1. Ga$_2$AgLa$_4$ [#166]: DFT-r2SCAN energy above the hull (EAH) 73 meV per atom, atomisation energy per atom 3.89 eV per atom, DOS at the Fermi level 1.00 per eV per atom, γ$_{band}$ 16.45 mJ/(mol K²), crystallographic density D$_x$ 6.37 g/cm^3
2. GaZn$_2$Au$_7$ [#15]: DFT-r2SCAN energy above the hull (EAH) 30 meV per atom, atomisation energy per atom 3.11 eV per atom, DOS at the Fermi level 0.27 per eV per atom, γ$_{band}$ 6.3 mJ/(mol K²), crystallographic density D$_x$ 15.66 g/cm^3, formation enthalpy with spin-orbit coupling -0.138 eV per atom
3. V$_3$Ge [#123]: DFT-r2SCAN energy above the hull (EAH) 80 meV per atom, atomisation energy per atom 4.78 eV per atom, DOS at the Fermi level 0.90 per eV per atom, γ$_{band}$ 8.48 mJ/(mol K²), crystallographic density D$_x$ 6.97 g/cm^3; vs lab value: V3Ge (Pm-3n): Sommerfeld coefficient = 32.32 mJ/(mol K²) (by relaxation calorimetry, on a polycrystal)
4. Sr$_4$N$_2$F$_5$ [#71]: DFT-r2SCAN energy above the hull (EAH) 107 meV per atom, atomisation energy per atom 4.93 eV per atom, DOS at the Fermi level 0.15 per eV per atom, γ$_{band}$ 3.8 mJ/(mol K²), crystallographic density D$_x$ 4.12 g/cm^3